Calculated properties

At the DFT-r2SCAN level, NpCuPO in No. 129 (uniaxially strained by +0.8% along [001]) shows a density of electronic states g(E) within roughly 0.2 eV on either side of the Fermi level of 0.436 states/eV per atom, a spin polarisation in the vicinity of the Fermi level of 89.31 % and a max. atomic spin moment m_s of 3.161 Bohr magnetons. At the DFT (LDA) level, MnNiGa4 in No. 123 (at the lattice parameters of MnNiSi4) shows a density of electronic states g(E) within roughly 0.2 eV on either side of the Fermi level of 0.457 states/eV per atom, a spin polarisation in the vicinity of the Fermi level of -20.59 % and a max. atomic spin moment m_s of 1.705 Bohr magnetons. At the BEEF-vdW level, LaCo6As2 in P4/mmm shows a density of electronic states g(E) within roughly 0.2 eV on either side of the Fermi level of 0.966 states/eV per atom, a spin polarisation in the vicinity of the Fermi level of -58.27 % and a max. atomic spin moment m_s of 1.921 Bohr magnetons. At the LDA+SOC level, TiAg in No. 51 (biaxial ε_∥ = +1.2%, (010) plane) shows a density of electronic states g(E) within roughly 0.2 eV on either side of the Fermi level of 1.493 states/eV per atom, a max. atomic spin moment m_s of 0.261 Bohr magnetons and a largest absolute orbital contribution to an atom's magnetic moment of 0.003 Bohr magnetons. According to DFT-r2SCAN, MoP2 in No. 36 ([100] axis strained by +1.5%, remaining dimensions unchanged) has a density of electronic states g(E) within roughly 0.2 eV on either side of the Fermi level of 0.170 states/eV per atom, an E(ε) − E(0) of 3.183 meV per atom and a uniaxial normal stress (compression negative) of 4.555 GPa. According to WC, CaCo3B2 in P6/mmm has a density of electronic states g(E) within roughly 0.2 eV on either side of the Fermi level of 0.361 states/eV per atom. At the optPBE-vdW level, Zr5Se3S in No. 8 shows a density of electronic states g(E) within roughly 0.2 eV on either side of the Fermi level of 0.663 states/eV per atom. According to DFT-PBEsol, Co2Ga3 in No. 164 has a density of electronic states g(E) within roughly 0.2 eV on either side of the Fermi level of 0.824 states/eV per atom, a Voigt–Reuss–Hill shear modulus of 75.34 GPa, a Young's modulus E in the Hill approximation of 194.8 GPa, a c11 of 256.6 GPa, a c12 of 116.0 GPa and a c13 of 84.21 GPa. At the DFT-PBEsol level, the (10-10) surface of Be2Ru in P63/mmc (3.7 Å film) shows a density of electronic states g(E) within roughly 0.2 eV on either side of the Fermi level of 0.666 states/eV per atom. In the lab, unstrained Fe3Ge (Pm-3m) shows an ordered moment of 2.2 μB (for Fe, magnetization and Mossbauer spectroscopy). According to r2SCAN+rVV10, D03 Fe3Ge (uniaxially strained by +1.2% along [111]) has a density of electronic states g(E) within roughly 0.2 eV on either side of the Fermi level of 0.773 states/eV per atom, an avg. Fermi velocity v_F of 3.620 10⁵ m/s, a spin polarisation in the vicinity of the Fermi level of -50.41 %, a max. atomic spin moment m_s of 2.701 Bohr magnetons, an E(ε) − E(0) of 1.164 meV per atom and a uniaxial normal stress (compression negative) of 2.778 GPa. At the DFT (LDA) level, W4GaGeC2 in No. 187 (at the lattice parameters of V4GaGeC2) shows a density of electronic states g(E) within roughly 0.2 eV on either side of the Fermi level of 0.466 states/eV per atom. According to OFR2, LaV2Si2C in No. 123 (at the lattice parameters of LaMo2Si2C) has a density of electronic states g(E) within roughly 0.2 eV on either side of the Fermi level of 0.714 states/eV per atom.